When AgAsS2 (R-3) is measured, the volume is 21.44 Å³/atom (diffraction). When monoclinic AgAsS2 (Cc) is calculated with r2SCAN, the mean atomic volume is 21.3 Å³ per atom.

We ran r2SCAN on hexagonal NbBaO3 (P63/mmc) and found that its electron band mass is 1.10 m₀.

We ran LDA on L10 CuAu (P4/mmm) (uniaxially strained by -2% along [100]) and found that its theoretical band gap is 0.00 eV.

We ran optB86b-vdW on rhombohedral ZnCo2Y (R3m) and found that its net spin moment is 0.51 μB per atom.

We ran r2SCAN on rhombohedral Pd3Ca2Ge (R-3m) and found that its ε2^inter(3 eV) is 7.0 and its ε2^inter(5 eV) is 6.0.

We ran r2SCAN on InGa2Sn (P4/mmm) and found that its In 5s partial density of states at the Fermi level per eV per In atom is 0.15, its In 5p partial density of states at the Fermi level per eV per In atom is 0.23, its Ga 4s partial density of states at the Fermi level per eV per Ga atom is 0.12, its Ga 4p partial density of states at the Fermi level per eV per Ga atom is 0.29, its Sn 5s partial density of states at the Fermi level per eV per Sn atom is 0.096 and its Sn 5p partial density of states at the Fermi level per eV per Sn atom is 0.40.

We ran r2SCAN with HSE06 band edges on the Li_Ca defect in cubic Ca3SrO4 (Pm-3m) (remark: further charges may be stable) and found that its acceptor ionization energy (0/−) is 0.78 eV and its (0/−) level's depth below the conduction band minimum is 4.25 eV.

When triclinic Ti12Cs23O35 (P1) is calculated with r2SCAN+U (remark: the magnetic order is undecided), the net spin moment is 0.01 μB per atom.

We ran rev-vdW-DF2 on TaMoCN (Pmn21) and found that its DOS near EF (about ±0.2 eV) is 0.390 states/eV per atom.

We ran TASK on the Pt_Au defect (site 2 of 2) in monoclinic cesium tetrafluoroaurate (C2/m) (1/4 substitution) and found that its cell spin magnetic moment is 1 μB and its largest atomic spin magnetic moment is 0.722 μB.

We ran r2SCAN, against HSE06's band edges on interstitial O in BaSr2O3 (P-3m1) and found that its acceptor ionisation energy (EA − EV) is 2.61 eV and its trap depth of the deepest defect level, relative to the nearest band edge is 1.55 eV.

We ran r2SCAN on monoclinic Ga4MnZnS8 (C2) and found that its theoretical band gap is 2.57 eV.